Crystal; Symmetry; Case; Theory; Remark; Result; experiment
CuAu-type GaInP2; -; point defect Ni_Ga; r²SCAN, against HSE06's band edges; -; "defect's acceptor level, above the valence-band top 0.54 eV; defect's deepest level, from the nearer band edge 0.54 eV"; -
B2InNb4P; No. 187; -; DFT-r2SCAN; -; "quadrupole coupling size (B) 0.080 MHz; highest NQR line (B) 0.040 MHz; field gradient Vzz (P) -1.09 ×10²¹ V/m²; field gradient's asymmetry (P) 0.00"; -
Mg2SSe; No. 166; -; DFT-PBEsol; -; calculated smallest direct gap 2.689 eV; -
Ni13VO16; P4/mmm; double counting: following, bands: r2scan, kelvin: 600, wavelength: 633; r²SCAN+DMFT at 600 K with no U on the anions; -; "reflectance at 633 nm by DMFT 16 %; absorption coefficient at 633 nm by DMFT 7.4 per μm; photon energy at which an insulator's absorption reaches 5 per μm by DMFT 1.6 eV; solar absorptance of a 200 nm film by DMFT 60 %"; -
Y2SiI2; P-3m1; -; r²SCAN+rVV10; -; distance to the next valence band 0.00 eV; -
UFe2Ge2; I4/mmm; -; DFT-r2SCAN; -; "rms displacement along one axis at 0 K (U) 0.033 Å; rms displacement along one axis at 0 K (Fe) 0.049 Å; rms displacement along one axis at 0 K (Ge) 0.043 Å"; -
TiSe2; P63/mmc; -; r²SCAN+rVV10; -; volume 21.9 Å³/atom; TiSe2 (P-3m1): volume 21.80 Å³/atom (diffraction)
zinc blende boron monoarsenide; -; -; DFT-r2SCAN; -; net magnetic moment 0.00 μB/atom; -
Ni5SiSe2; I4/mmm; -; r²SCAN+rVV10; -; "nearest neighbours (Ni–Se) 2.32 Å; nearest neighbours (Ni–Ni) 2.43 Å; nearest neighbours (Ni–Si) 2.43 Å"; -
BaGeB2S6; P1; -; DFT-r2SCAN; -; "energy above hull 0.0 meV/atom; cohesive energy 4.53 eV/atom; density 3.54 g/cm³"; -
FePt2W; No. 123; -; DFT-r2SCAN; -; volume 14.6 Å³/atom; -
zinc-blende GaAs; F-43m; Mg on Ga's site next to O on As's site; DFT-HSE06; the host may rearrange around O_As(-1); binding energy (positive if they attract) (Fermi level at the conduction band's bottom) 0.81 eV; -
Cu (111)/InF3 (0001) interface; -; -; r²SCAN+rVV10; this method failed a lab check: work of separation; work of separation 0.717 J/m²; -
Ag2Sn3Sr2; No. 12; -; DFT-r2SCAN; -; "absorption of a small sphere in water (400 to 700 nm) 19 μm²/μm³; absorption of a small sphere in water (700 to 1350 nm) 6.1 μm²/μm³"; -
CsRbF4; P4/mmm; -; DFT-PBEsol; -; energy relative to the Cmmm order -0.038 meV/atom; -
calcite-type chromium(III) borate; -; at 300 K; r²SCAN+U; -; "median free path (heat carriers) 74 nm; median speed (heat carriers) 5.0 km/s; median lifetime (heat carriers) 15 ps"; -
Ca2TiO4; P21/c; -; DFT-r2SCAN; -; "electron mass (along b) 1.9 m_e; electron mass (at 16° from the normal to the ab plane) 3.7 m_e; electron mass (at 16° from a) 4.0 m_e"; -
Ni5Si; C2/m; -; DFT-r2SCAN; metallic, and in good metals electrons carry most of the heat; "bulk over shear modulus 2.52; longitudinal sound speed 6.41 km/s; transverse sound speed 3.27 km/s; mean sound speed 3.66 km/s; Debye temperature 499 K; minimum lattice thermal conductivity 1.5 W/(m K)"; -
Al3CoCu; No. 129; -; DFT-r2SCAN; -; bulk modulus 126 GPa; -
LaOSnTe2; No. 129; -; r²SCAN+rVV10; -; "wavelength (dip in reflectance) 450 nm; reflectance (dip in reflectance) 28 %"; -
Cs2PaPr2Se6; No. 12; -; r²SCAN+rVV10 shifted to the HSE06 gap; -; "refractive index at long wavelengths 2.17; electronic permittivity 4.69; refractive index at 589 nm 2.40; birefringence at long wavelengths 0.157; birefringence at 589 nm 0.365; onset of direct absorption at 1 per μm 2.08 eV"; -
Ba2GaO6Sb; No. 225; -; DFT-r2SCAN; -; r2SCAN gap without the coupling 1.15 eV; -
S2TeZn3; No. 9; -; DFT-r2SCAN; signs depend on the cell's orientation; "Pockels coefficient (r33) 2.68 pm/V; Pockels coefficient (r11) -1.79 pm/V; Pockels coefficient (r62) 1.78 pm/V; Pockels coefficient (r21) 1.77 pm/V; Pockels coefficient (r42) -1.34 pm/V; Pockels coefficient (r51) -1.26 pm/V"; -
disodium phosphite; No. 14; -; DFT-r2SCAN; -; "shear modulus 22.0 GPa; Young's modulus 54.9 GPa; Poisson ratio 0.25; density 2.50 g/cm³; hydrostatic bulk modulus 34.5 GPa; universal anisotropy index 0.52"; -
C1b MnPtSn; -; -; DFT-HSE06; -; bulk modulus 107 GPa; -
cubic Laves phase NpOs2; -; -; DFT-r2SCAN; -; states at Fermi level with spin-orbit coupling 1.00 per eV per atom; -
K3Pr3S8U; No. 166; -; r²SCAN+rVV10; -; formation energy -2.05 eV/atom; -
Hf3S3Se2Te; No. 146; sheet, 1 layer; HSE06+D3; -; cleavage energy 0.24 J/m2; -
MnSb5Ti10; No. 97; -; DFT-r2SCAN; -; states at the Fermi level 0.73 per eV per atom; -
NaSe2Sm; No. 166; point defect Br_Se, in the growth that favours it most; r²SCAN+rVV10 with HSE06 band edges; -; "formation energy with Fermi level at valence band top (charge +1) -1.64 eV; formation energy with Fermi level at valence band top (charge 0) 0.86 eV"; -
Ga2InN3; No. 119; +1.5% uniaxial strain along [001]; MACE-MPA-0 (machine-learned potential); -; volume 13.0 Å³/atom; -
Mn2SnS4; Imma; -; DFT-HSE06; -; calculated least direct gap 0.55 eV; -